First-principles data

Task: estimate the r²SCAN result for fluoborite (Mg₃BO₃F₃) (calculated at 600 K).
Answer: phonon frequency below which 50% of the heat is carried 135 cm^-1 and phonon frequency below which 90% of the heat is carried 319 cm^-1

Q: What does HSE06 give for the (101̄) facet of YAsP₄ [P2₁/m, No. 11] (As (out of YAs) termination above Y (out of YAs) and 2 P, from the bulk band edges)?
A: The surface ionization potential is 5.27 eV.

Q: What does r2SCAN+rVV10 give for Y6InSi2Te3 [C2/m]?
A: The ε_2 at 0.5 eV excluding the intraband (Drude) term is 29, the ε_2 at 0.75 eV excluding the intraband (Drude) term is 20, the ε_2 at 1 eV excluding the intraband (Drude) term is 17, the ε_2 at 1.25 eV excluding the intraband (Drude) term is 15, the ε_2 at 1.5 eV excluding the intraband (Drude) term is 12 and the ε_2 at 2 eV excluding the intraband (Drude) term is 9.4.

Q: What does HSE06 give for Mg2SnF6 [P-31m]?
A: The calculated min. direct gap is 5.64 eV, the calculated energy gap including spin-orbit interaction is 5.44 eV and the calculated minimum direct band gap with spin-orbit coupling is 5.59 eV.

Q: What does BLYP give for W₇V₂ [P3̄m1, No. 164]?
A: The calculated E_g is 0.00 eV.

Q: What does r2SCAN+rVV10 give for CoSbSe₃ [Pnma, No. 62]?
A: The heat of formation is -0.30 eV atom⁻¹.

Task: estimate the r2SCAN+rVV10 result for Fm3̄m LiH(100) on an Im3̄ IrP₃(100) substrate.
Answer: interface separation energy 0.390 J/m2, d_min (film–substrate) 2.54 angstrom and interface dipole Δ -0.732 eV

Measurements on TiNbCN (alloy, Fm-3m) find a Poisson's ratio of 0.22 (sound velocity).
Q: What does PBEsol give for TiNbCN [R-3m]?
A: The c33 is 523.6 GPa, the c44 is 215.9 GPa, the ν (Hill average) is 0.227, the longitudinal wave velocity of the polycrystalline aggregate is 9.116 km s⁻¹, the S-wave velocity of the polycrystalline material is 5.418 km s⁻¹ and the elastic Debye temperature θ_D is 823.0 K.